calcium carbodiimide (CaCN2) [No. 166]; PBEsol; length of lattice vector a 3.653 Å; lattice constant c 14.78 Å; ρ_calc 2.336 g/cm^3; ⟨dNN⟩ 1.536 Å; smallest first-neighbour distance of carbon 1.235 Å; longest C–neighbour distance in the first coordination sphere 1.235 Å; vs expt.: a = 3.701, c = 14.714 Å (diffraction), density = 2.29 g/cm³ (given as specific gravity)
B1 yttrium monoarsenide; PBEsol; length of lattice vector a 5.750 Å; ρ_calc 5.723 g/cm^3; ⟨dNN⟩ 2.875 Å; average distance between As and its 6 nearest neighbours 2.875 Å; vs expt.: a = 5.796 Å (NaCl structure), density = 5.59 g/cm³ (298 K)
alpha-AlF3 [R-3c], -1.5% biaxial strain in the (0001) plane; PBEsol; length of lattice vector a 4.872 Å; lattice constant c 12.58 Å; ρ_calc 3.237 g/cm^3; ⟨dNN⟩ 1.807 Å; smallest first-neighbour distance of aluminum 1.807 Å; longest Al–neighbour distance in the first coordination sphere 1.807 Å; vs expt.: unstrained AlF3 (R-3c): a = 4.931, c = 12.446 Å (diffraction); unstrained AlF3 (trigonal, R-3c): density = 3.1 g/cm³
Ruddlesden-Popper distrontium titanate [No. 139], at 4 GPa; PBEsol; length of lattice vector a 3.844 Å; lattice constant c 12.41 Å; ρ_calc 5.200 g/cm^3; ⟨dNN⟩ 2.081 Å; smallest first-neighbour distance of oxygen 1.922 Å; longest O–neighbour distance in the first coordination sphere 1.979 Å; vs expt.: Sr2TiO4 (I4/mmm) at ambient pressure: density = 4.7 g/cm³; Sr2TiO4 (tetragonal layered perovskite, I4/mmm) at ambient pressure: a = 3.876, c = 12.561 Å (powder, from SrCO3 + TiO(OH)2, annealed 1100 C, X-ray diffraction)
MnFe2Al [R-3m], -2% biaxial strain in the (11-20) plane; LDA; length of lattice vector a 3.878 Å; lattice constant c 9.383 Å; ρ_calc 7.769 g/cm^3; ⟨dNN⟩ 2.343 Å; smallest first-neighbour distance of iron 2.341 Å; longest Fe–neighbour distance in the first coordination sphere 2.410 Å
NbWGe2Si2 [No. 8]; PBEsol; length of lattice vector a 8.793 Å; lattice parameter b 3.283 Å; lattice constant c 6.567 Å; ρ_calc 9.025 g/cm^3; ⟨dNN⟩ 2.663 Å; conventional unit cell angle β 111.8 deg
indium gallium nitride (InGaN2) [No. 160], +0.5% uniaxial strain along [0001]; PBEsol; length of lattice vector a 3.343 Å; lattice constant c 16.61 Å; ρ_calc 6.588 g/cm^3; ⟨dNN⟩ 1.995 Å; smallest first-neighbour distance of nitrogen 1.926 Å; longest N–neighbour distance in the first coordination sphere 2.167 Å
alpha-elemental boron [No. 166], at 10 GPa; PBEsol; length of lattice vector a 4.802 Å; lattice constant c 12.33 Å; ρ_calc 2.624 g/cm^3; ⟨dNN⟩ 1.701 Å; smallest first-neighbour distance of boron 1.642 Å; longest B–neighbour distance in the first coordination sphere 1.942 Å; vs expt.: B (phase not stated) at ambient pressure: density = 2.46 g/cm³ (near STP); B (α-rhombohedral, R-3m) at ambient pressure: a = 4.908, c = 12.567 Å (hexagonal axes)
zinc germanium dinitride (ZnGeN2) [No. 160]; PBEsol; length of lattice vector a 3.181 Å; lattice constant c 15.75 Å; ρ_calc 5.995 g/cm^3; ⟨dNN⟩ 1.872 Å
InB3N2As2 [No. 160], at 8 GPa; PBEsol; length of lattice vector a 3.202 Å; lattice constant c 31.57 Å; ρ_calc 5.777 g/cm^3; ⟨dNN⟩ 1.748 Å; smallest first-neighbour distance of arsenic 1.980 Å; longest As–neighbour distance in the first coordination sphere 2.023 Å
purple plague (AuAl2) [Fm-3m], at 10 GPa; PBEsol; length of lattice vector a 5.858 Å; ρ_calc 8.290 g/cm^3; ⟨dNN⟩ 2.537 Å; smallest first-neighbour distance of gold 2.537 Å; longest Au–neighbour distance in the first coordination sphere 2.537 Å; ΔV/V0 -7.059 %; vs expt.: AuAl2 (C1 (fluorite or antifluorite type), Fm-3m) at ambient pressure: a = 5.99 Å; AuAl2 (fcc, Fm-3m) at ambient pressure: density = 7.71 g/cm³ (X-ray density from lattice constant)
rocksalt lead(II) telluride [No. 225], at 1 GPa; PBEsol; length of lattice vector a 6.397 Å; ρ_calc 8.495 g/cm^3; ⟨dNN⟩ 3.198 Å; smallest first-neighbour distance of lead 3.198 Å; longest Pb–neighbour distance in the first coordination sphere 3.198 Å; ΔV/V0 -2.103 %; vs expt.: PbTe (Fm-3m) at ambient pressure: a = 6.45 Å (single crystal, single-crystal X-ray diffraction), density = 8.16 g/cm³ (given as specific gravity)
ScGaN2 [R-3m], +1% biaxial strain in the (0001) plane; PBEsol; length of lattice vector a 3.136 Å; lattice constant c 14.68 Å; ρ_calc 5.684 g/cm^3; ⟨dNN⟩ 2.174 Å; smallest first-neighbour distance of nitrogen 2.162 Å; longest N–neighbour distance in the first coordination sphere 2.209 Å
intermetallic PtCuAl4 [No. 97]; r2SCAN; length of lattice vector a 6.087 Å; lattice constant c 4.939 Å; ρ_calc 6.653 g/cm^3; ⟨dNN⟩ 2.561 Å
α-germanium monotelluride, -2% biaxial strain in the (0001) plane; r2SCAN; length of lattice vector a 4.103 Å; lattice constant c 11.32 Å; ρ_calc 6.042 g/cm^3; ⟨dNN⟩ 2.786 Å; smallest first-neighbour distance of tellurium 2.786 Å; longest Te–neighbour distance in the first coordination sphere 3.307 Å; vs expt.: unstrained GeTe (R3m): a = 4.173, c = 10.691 Å (300 K, diffraction), density = 6.2 g/cm³ (approximate)
NiAs-type VP [P63/mmc]; PBEsol; length of lattice vector a 3.084 Å; lattice constant c 6.252 Å; ρ_calc 5.284 g/cm^3; ⟨dNN⟩ 2.369 Å; vs expt.: a = 3.18, c = 6.22 Å (NiAs type), density = 5 g/cm³ (specific gravity)